{"formula": "Ti5Al7", "sg": "C2/m", "case": "(201) surface", "xc": "r2SCAN", "electron work function [eV]": 4.37}
{"formula": "Y3Mg2RhIr2In (010) surface", "sg": "Amm2", "case": "outermost layer Mg, subsurface YRhIn", "xc": "r2SCAN", "electron work function [eV]": 3.36}
{"formula": "B27-titanium monoboride (112) surface", "xc": "r2SCAN", "electron work function [eV]": 3.79}
{"formula": "Ta2Se", "sg": "P4/nmm", "case": "nanosheet, 1-layer", "xc": "HSE06+D3(BJ)", "electron work function [eV]": 3.59}
{"formula": "TiPt3", "sg": "I4/mmm", "case": "(100) surface, 9.7 Å film", "xc": "r2SCAN", "electron work function [eV]": 4.74, "experimental value": "TiPt3 (Pm-3m): work function 5.02 eV (single crystal, (111) face, ultraviolet photoelectron spectroscopy)"}
{"formula": "Mg3Ir2PtIn3", "sg": "P-62m", "case": "(10-10) surface, 6.6 Å film", "xc": "r2SCAN+SOC", "electron work function [eV]": 4.26}
{"formula": "Hf2MoPd", "sg": "P4/mmm", "case": "(110) surface, 4.7 Å film", "xc": "vdW-DF-cx", "electron work function [eV]": 3.90}
{"formula": "ZrAgAl (10-11) surface", "sg": "P-6m2", "case": "outermost layer Ag, subsurface Zr", "xc": "r2SCAN", "electron work function [eV]": 3.95}
{"formula": "MnFe4 (101) surface", "sg": "Fmmm", "xc": "r2SCAN", "electron work function [eV]": 3.73}
{"formula": "Sr4Ir6O19 (110) surface", "sg": "I23", "case": "outermost layer O, subsurface Sr2O3", "xc": "r2SCAN", "electron work function [eV]": 4.83}
{"formula": "Y3Zn2Ga", "case": "thin (110)-oriented layer, approx. thickness 8 Å, In instead of the outermost Ga", "xc": "LDA", "electron work function [eV]": 3.93}
{"formula": "vanadium(III) oxide (11-20) surface", "sg": "R-3", "case": "9.5 Å thick film", "xc": "r2SCAN", "remark": "doubtful", "electron work function [eV]": 4.13, "experimental value": "V2O3 (R-3c): work function 4.9 eV (photoemission spectroscopy)"}
{"formula": "Ag4Zn (001) surface", "sg": "C2/m", "case": "9.0 Å thick film", "xc": "HSE06", "electron work function [eV]": 3.96}
{"formula": "Ti3RhZn2 (110) surface", "sg": "P4mm", "case": "6.6 Å thick film", "xc": "r2SCAN+D3(BJ)", "electron work function [eV]": 4.60}
{"formula": "CuAl5", "case": "thin (110)-oriented layer, ~9 Å slab cut parallel to {111} of the cubic parent structure, with Ga occupying the outermost Al sites", "xc": "PBEsol", "electron work function [eV]": 4.09}
{"formula": "Nb6MnRh (110) surface", "sg": "Pm-3", "case": "outermost layer a half-occupied layer of Nb, subsurface 2 Nb and MnRh", "xc": "r2SCAN", "electron work function [eV]": 3.55}
{"formula": "Nb6RhPd (100) surface", "sg": "Pm-3", "case": "outermost layer Nb, subsurface Nb2Rh", "xc": "r2SCAN", "electron work function [eV]": 3.86}
{"formula": "La2MgAl3 (0001) surface", "sg": "R-3m", "xc": "r2SCAN+rVV10", "electron work function [eV]": 2.99}
{"formula": "Ca5Hg3 (112) surface", "sg": "I4/mcm", "xc": "r2SCAN", "electron work function [eV]": 2.76}
{"formula": "ScNi3H", "sg": "P63/mmc", "case": "(10-10) surface, no spin", "xc": "r2SCAN", "electron work function [eV]": 3.61}
{"formula": "Hf2OsRh (211) surface", "sg": "Fm-3m", "xc": "r2SCAN", "electron work function [eV]": 3.76}
{"formula": "TaMoSe4", "case": "nanosheet", "xc": "r2SCAN", "electron work function [eV]": 5.58}
{"formula": "BaSrAuO3 (20-1) surface", "sg": "C2/m", "case": "outermost layer a half-occupied layer of Ba, subsurface SrAuO", "xc": "r2SCAN", "electron work function [eV]": 2.95}
{"formula": "Mn5Co6Ga (100) surface", "sg": "Cmmm", "xc": "r2SCAN", "electron work function [eV]": 4.46}
{"formula": "Ti2Ni3Si4 (11-20) surface", "sg": "P-3m1", "case": "3.8 Å thick film", "xc": "r2SCAN", "electron work function [eV]": 4.40}
{"formula": "Tc4FeAl5", "sg": "Pmmm", "case": "(110) surface", "xc": "r2SCAN", "electron work function [eV]": 4.44}
{"formula": "MgNi2Cu3 (0001) surface", "sg": "R-3m", "case": "18.8 Å thick film", "xc": "r2SCAN+rVV10", "electron work function [eV]": 4.28}
{"formula": "CsHf16Si16Sb8Te8 (001) surface", "sg": "C2/m", "xc": "r2SCAN+rVV10", "electron work function [eV]": 2.59}
{"formula": "ZrNi4Ag (110) surface", "sg": "F-43m", "case": "spin polarisation off", "xc": "r2SCAN", "electron work function [eV]": 4.25}
{"formula": "CaSc2O3F (001) surface", "sg": "Cmcm", "xc": "PBEsol", "electron work function [eV]": 3.26}
{"formula": "Na2BaO (112) surface", "sg": "I4/mmm", "xc": "r2SCAN", "electron work function [eV]": 2.11}
{"formula": "Pd2Al", "case": "(001) film, about 15 Å thick", "xc": "vdW-DF3-opt1", "electron work function [eV]": 5.07}